Calculated properties

SrLa$_{2}$HfO$_{6}$ (space group R3, #146) was studied in DFT-r2SCAN, where its electronic permittivity equals 4.03, its ionic permittivity equals 14.7, its refractive index equals 2.01, its birefringence equals 0.056, its reflectance below the gap equals 0.112 and its electronic polarisability equals 19.1 Å³ per formula unit. Within r2SCAN and HSE06, K2ReF8 (space group Pnma) is found to have an electronic permittivity of 2.21, an ionic permittivity of 3.15, a refractive index of 1.49, a birefringence of 0.020, a reflectance below the gap of 0.038 and an electronic polarisability of 10.8 Å³ per formula unit. As measured, CdGeP2 (I-42d) has an electronic permittivity of 9.85 (chalcopyrite). Within DFT-HSE06, chalcopyrite CdGeP$_{2}$ (space group I$\bar{4}$2d, #122) is found to have an electronic permittivity of 9.85. Experiment gives Ag3AsS3 (R3c) an electronic permittivity of 7.45 (proustite, in the basal plane, 295 K), a refractive index of 2.98 (single crystal, at 633 nm, light polarisation listed as parallel, [001] acoustic wave) and a size of the birefringence of 0.295 (proustite, at 589 nm). proustite Ag$_{3}$AsS$_{3}$ was studied in DFT-r2SCAN, where its electronic permittivity equals 7.50, its refractive index equals 2.74, its birefringence equals 0.264, its reflectance below the gap equals 0.216, its electronic polarisability equals 24.8 Å³ per formula unit and its highest polar longitudinal frequency equals 361 cm-1. Li2Mn(SO4)2 (space group P21/c) was studied in DFT-HSE06, where its electronic permittivity equals 2.40, its refractive index equals 1.55, its birefringence equals 0.016, its reflectance below the gap equals 0.046 and its electronic polarisability equals 12.0 Å³ per formula unit. Within DFT-HSE06, LaAl3O6 (space group C2/c) is found to have an electronic permittivity of 2.97, a refractive index of 1.72, a birefringence of 0.068, a reflectance below the gap of 0.070 and an electronic polarisability of 12.3 Å³ per formula unit. Within DFT-r2SCAN, La2Be2O5 (space group C2/c) is found to have an electronic permittivity of 4.22, an ionic permittivity of 32.6, a refractive index of 2.06, a birefringence of 0.079, a reflectance below the gap of 0.119 and an electronic polarisability of 12.7 Å³ per formula unit. Al$_{2}$WO$_{6}$ (space group P$\bar{3}$1m, #162) was studied in DFT-HSE06, where its electronic permittivity equals 4.56, its refractive index equals 2.14, its birefringence equals 0.117, its reflectance below the gap equals 0.131 and its electronic polarisability equals 10.8 Å³ per formula unit. Within DFT-r2SCAN, NaBa$_{3}$SbO$_{6}$ (space group R$\bar{3}$c, #167) is found to have an electronic permittivity of 3.66, an ionic permittivity of 10.3, a refractive index of 1.91, a birefringence of 0.043, a reflectance below the gap of 0.098 and an electronic polarisability of 20.5 Å³ per formula unit. Measurements on Ba2SiO4 (Pnma) find a refractive index of 1.81 (at 589 nm, least principal value, immersion). Ba2SiO4 (space group Pnma) was studied in DFT-HSE06, where its electronic permittivity equals 2.82, its refractive index equals 1.68, its birefringence equals 0.007, its reflectance below the gap equals 0.064 and its electronic polarisability equals 11.8 Å³ per formula unit. Within BLYP, siderite (FeCO3) (space group R-3c) is found to have an electronic permittivity of 5.33. Within DFT-HSE06, CuGaTeSe (space group I2$_{1}$2$_{1}$2$_{1}$, #24) is found to have an electronic permittivity of 8.74, a refractive index of 2.96, a birefringence of 0.018, a reflectance below the gap of 0.244 and an electronic polarisability of 16.6 Å³ per formula unit. Within DFT-r2SCAN, BaMg$_{5}$As$_{4}$ (space group P$\bar{3}$m1, #164) is found to have an electronic permittivity of 8.50, an ionic permittivity of 11.1, a refractive index of 2.92, a birefringence of 0.127, a reflectance below the gap of 0.239 and an electronic polarisability of 40.9 Å³ per formula unit. Sr$_{3}$Fe$_{2}$TeO$_{9}$ (space group P$\bar{3}$m1, #164) was studied in r2SCAN+U and HSE06, where its electronic permittivity equals 4.38, its ionic permittivity equals 23.1, its refractive index equals 2.09, its birefringence equals 0.049, its reflectance below the gap equals 0.125 and its electronic polarisability equals 23.5 Å³ per formula unit. Within r2SCAN+U+rVV10 and PBEsol+U, VTe (space group P4/nmm, #129) is found to have an electronic permittivity of 14.2, an ionic permittivity of 0.41, a refractive index of 3.76, a birefringence of 1.923, a reflectance below the gap of 0.336 and an electronic polarisability of 11.1 Å³ per formula unit. When LiIO3 (P63) is measured, the electronic permittivity is 3.06 (along c, measured optical dielectric tensor) and the refractive index is 1.86 (single crystal). When LiIO3 (α, P63) is measured, the size of the birefringence is 0.15 (single crystal, approximate, no - ne). γ-LiIO$_{3}$ was studied in DFT-r2SCAN, where its electronic permittivity equals 3.17, its ionic permittivity equals 3.30, its refractive index equals 1.78, its birefringence equals 0.132, its reflectance below the gap equals 0.079 and its electronic polarisability equals 7.14 Å³ per formula unit. Sr$_{6}$CdSn(BO$_{3}$)$_{6}$ (space group R$\bar{3}$, #148) was studied in DFT-r2SCAN, where its electronic permittivity equals 3.08, its ionic permittivity equals 7.71, its refractive index equals 1.76, its birefringence equals 0.023, its reflectance below the gap equals 0.075 and its electronic polarisability equals 39.0 Å³ per formula unit. TaMnIrAl (space group F$\bar{4}$3m, #216) was studied in DFT-HSE06, where its electronic permittivity equals 17.9, its refractive index equals 4.23, its birefringence equals 0.000, its reflectance below the gap equals 0.381 and its electronic polarisability equals 11.4 Å³ per formula unit. Measurements on TeO2 (alpha, tetragonal paratellurite, P41212) find an electronic permittivity of 5.38 (single crystal, along c, 300 K, FT-IR reflectance). Measurements on TeO2 (phase not stated) find a refractive index of 2.26 (at 633 nm, circularly polarised light). Measurements on TeO2 (tellurite, Pbca) find a size of the birefringence of 0.35 (single crystal, at 671 nm). TeO2 (space group C2/c) was studied in r2SCAN and r2SCAN+rVV10, where its electronic permittivity equals 4.49, its ionic permittivity equals 6.71, its refractive index equals 2.12, its birefringence equals 0.394, its reflectance below the gap equals 0.129 and its electronic polarisability equals 5.90 Å³ per formula unit. Within DFT-HSE06, TaCl$_{4}$ (space group C2/m, #12) is found to have an electronic permittivity of 3.92, a refractive index of 1.98, a birefringence of 0.478, a reflectance below the gap of 0.108 and an electronic polarisability of 14.3 Å³ per formula unit. SrSc$_{2}$S$_{4}$ (space group Pnma, #62) was studied in DFT-HSE06, where its electronic permittivity equals 5.99, its refractive index equals 2.45, its birefringence equals 0.098, its reflectance below the gap equals 0.176 and its electronic polarisability equals 22.7 Å³ per formula unit. InAl$_{7}$N$_{8}$ (space group Cm, #8) was studied in DFT-r2SCAN, where its electronic permittivity equals 4.50, its ionic permittivity equals 4.14, its refractive index equals 2.12, its birefringence equals 0.044, its reflectance below the gap equals 0.129 and its electronic polarisability equals 22.6 Å³ per formula unit. Within DFT-HSE06, AsSF (space group P21/m) is found to have an electronic permittivity of 4.34, a refractive index of 2.08, a birefringence of 0.760, a reflectance below the gap of 0.124 and an electronic polarisability of 7.78 Å³ per formula unit. Experiment gives SiO2 (amorphous) an electronic permittivity of 2.13 (293 K, square of refractive index) and a refractive index of 1.46 (glass). Experiment gives SiO2 (quartz (amethyst), P3121) a size of the birefringence of 0.009 (single crystal). Within DFT-r2SCAN, keatite (SiO2) (space group P43212) is found to have an electronic permittivity of 2.27, an ionic permittivity of 2.07, a refractive index of 1.51, a birefringence of 0.010, a reflectance below the gap of 0.041 and an electronic polarisability of 2.90 Å³ per formula unit.